First-principles data

formula	symmetry	case	functional	remark	result	lab value
SrCaCu(PO4)2	P-1	(001) slab, top layer Sr, then 2 O, from the bulk band edges	HSE06	-	surface ionization potential (IP) 6.61 eV	-
CsCu5Se3	Pmma	(001) surface, ending in Cs over 2 Se, from the bulk band edges	HSE06	-	surface ionization potential (IP) 2.58 eV	-
LiSr2Fe2N3	C2/c	(010) slab, top layer 2 Sr, then N, from the bulk band edges	HSE06	-	surface ionization potential (IP) 1.75 eV	-
ZnIn2SnSb4	I-42m	(001) slab, top layer half a layer of Sb, then ZnSn, from the bulk band edges	HSE06	-	surface ionization potential (IP) 4.92 eV	-
RbFe2Te3	Cmcm	(010) slab	r²SCAN	-	surface ionization potential (IP) 4.59 eV	-
SrCrP2O7	P21/c	(001) slab, top layer O, then Sr, from the bulk band edges	r²SCAN+U	-	surface ionization potential (IP) 4.58 eV	-
Sb3AsTe6	P21/m	(001) surface, ending in Te over Sb, Te and Te, from the bulk band edges	r²SCAN+rVV10	-	surface ionization potential (IP) 4.52 eV	-
CuSnF6	P-1	(032) slab, top layer 3 F, then CuSn, from the bulk band edges	r²SCAN	-	surface ionization potential (IP) 8.32 eV	-
Cu2CdSiSe3S	Cm	(001) slab, top layer half a layer of Cu, then Se, from the bulk band edges	HSE06	-	surface ionization potential (IP) 5.50 eV	-
AlSiP3	Pnma	(001) surface, ending in 2 P over P, from the bulk band edges	r²SCAN	-	surface ionization potential (IP) 5.16 eV	-
Sr3LaRhO6	R-3c	(11-20) slab, top layer 2 Sr, then 2 O, from the bulk band edges	HSE06	-	surface ionization potential (IP) 3.69 eV	-
CsTmZnTe3	Cmcm	(010) slab, top layer half a layer of Cs, then half a layer of Cs and 2 Te, from the bulk band edges	r²SCAN+rVV10	4f levels left out	surface ionization potential (IP) 2.58 eV	-
orthorhombic-I ZrO2	Pbca	(001) surface, ending in O over Zr, from the bulk band edges	HSE06	-	surface ionization potential (IP) 8.42 eV	-
Ca4Ru2O9	P21/c	(10-1) slab, top layer half a layer of O, then Ca2O0.5 (out of Ca3O), O, 3 O, CaRu2, 3 O and O, from the bulk band edges	HSE06	-	surface ionization potential (IP) 5.13 eV	-
Cu2SnSSe2	Cmc21	(110) slab, 11.8 Å thin film	PBEsol	-	surface ionization potential (IP) 5.05 eV	-
hexagonal holmium oxide	-	(11-20) slab, 5.4 Å thin film	PBEsol	not the ground state	surface ionization potential (IP) 3.21 eV	-
ordered Hg0.5Cd0.5S	Pna21	(110) slab, top layer HgS, then CdS, from the bulk band edges	HSE06	-	surface ionization potential (IP) 6.26 eV	-
Hf2Pt3S7Se3	-	atomically thin sheet	PBEsol	doubtful	ionization potential (IP) 5.44 eV	-
ordered MoTe1.5Se0.5	P63/mmc	(0001) slab	r²SCAN+rVV10	-	surface ionization potential (IP) 5.11 eV	-
antimony selenide	C2/m	(201) slab, top layer Se, then Se, Sb, Sb and Se, from the bulk band edges	r²SCAN+rVV10	-	surface ionization potential (IP) 5.37 eV	Sb2Se3 (orthorhombic, Pbnm setting, Pnma): surface ionisation energy 5.13 eV ((100) face, XPS valence band edge and secondary electron cut-off)
Ba(OH)2·H2O	Pmc21	(110) slab, top layer O (out of OH), then H (out of OH) and BaH, from the bulk band edges	r²SCAN+rVV10	-	surface ionization potential (IP) 5.19 eV	-
lithium metatitanate	C2/c	(010) slab, 4.3 Å thin film	PBEsol	-	surface ionization potential (IP) 6.09 eV	-
cesium uranate	I4/mmm	(100) slab, 4.4 Å thin film	r²SCAN	-	surface ionization potential (IP) 3.82 eV	-
SrAs	P-62m	(10-10) slab, top layer Sr, then 2 As, Sr and Sr2As2, from the bulk band edges	r²SCAN+rVV10	-	surface ionization potential (IP) 3.10 eV	-
ordered ZnSiAs1.5P0.5	C2	(110) slab, top layer half a layer of Zn, then As, from the bulk band edges	HSE06	-	surface ionization potential (IP) 5.55 eV	-
MnNbF6	Fm-3m	(100) slab, top layer F, then MnNbF4, from the bulk band edges	r²SCAN+U	-	surface ionization potential (IP) 4.72 eV	-
NdMnPO	P4/nmm	(102) slab, top layer MnO, then P, from the bulk band edges	HSE06	4f levels left out	surface ionization potential (IP) 4.28 eV	-
Ca4RuO6	R-3c	(01-12) surface, ending in half a plane of Ca over O, from the bulk band edges	HSE06	The ionisation energy lies outside the usual range, so it may be wrong	surface ionization potential (IP) 1.26 eV	-
K2TlCl3	Immm	(001) surface, 20.0 Å film	rVV10+SOC	-	surface ionization potential (IP) 5.05 eV	-
ordered CuIn0.5Al0.5Se0.5S1.5	P1	(10-1) slab, top layer Cu, then Se, from the bulk band edges	HSE06	-	surface ionization potential (IP) 5.72 eV	-
Ca2PtO4	Pbam	(100) slab, 8.6 Å thin film	SCAN+rVV10	-	surface ionization potential (IP) 4.37 eV	-
CuScSnS3	Pnma	(001) slab	r²SCAN	-	surface ionization potential (IP) 4.64 eV	-